Crystal & Symmetry & Case & Method & Volume [Å³/atom] & experimental value \\
\hline
OsCl4 & Cmmm & -1% biaxial strain parallel to (001) & rev-vdW-DF2 & 23 & - \\
Al7Cu & Pmmm & - & HSE & 16 & - \\
sillenite-type Bi12SiO20 & - & - & r²SCAN & 17 & volume 15.63 Å³/atom (diffraction) \\
HfAgBa2AsO3 & P4/nmm & - & r²SCAN & 18 & - \\
Au2MgF8 & C2/m & - & r²SCAN+rVV10 & 13 & Au2MgF8 (P21/c): volume 14.02 Å³/atom (diffraction) \\
TlK2PO4 & Imm2 & +1.5% biaxial strain parallel to (001) & MACE-MPA-0 (machine-learned potential) & 19 & - \\
Sc2Se3 & Fddd & - & r²SCAN & 24 & - \\
TiTa2Si2C5 & P3m1 & P = 15 GPa & r²SCAN & 12 & - \\
Zr3S3SeTe2 & Cm & - & r²SCAN+D3(BJ) & 26 & - \\
GaPt2Sc3 & Immm & - & GGA-PBEsol & 18 & - \\
Zn8Au3Ba3 & C2/m & - & r²SCAN & 23 & - \\
Ti6O & P-31m & uniaxial strain ∥ [11-20]: +2% & GGA-PBEsol & 15 & unstrained Ti6O (P-31m): volume 15.43 Å³/atom (diffraction) \\
Ga2Sc6O & Fm-3m & - & GGA-PBEsol & 18 & - \\
BeMgPN3 & Cc & - & r²SCAN & 9 & - \\
Sn5Se7 & C2/m & - & GGA-PBEsol & 26 & - \\
Pt2TaAg & Pmm2 & - & r²SCAN-L & 16 & - \\
AlIn3P2Sb2 & Amm2 & uniaxial strain ∥ [100]: +2% & PET-OMAD-S (machine-learned potential) & 29 & - \\
Hg6Mg2Sr & Immm & +1.2% biaxial strain parallel to (001) & r²SCAN & 25 & - \\
CdBaS2 & Pnma & - & r²SCAN+rVV10 & 26 & volume 26.38 Å³/atom (diffraction) \\
Sc3Ge2Se3 & I4/mmm & - & r²SCAN & 21 & - \\
NbVCr & Imma & - & r²SCAN & 14 & - \\
K2NpBr2Cl4 & C2/m & - & r²SCAN+rVV10 & 31 & - \\
Hg2Cd3SSe4 & R3m & - & HSE & 28 & - \\
AlCs10O5 & Pnnm & - & r²SCAN+rVV10 & 50 & - \\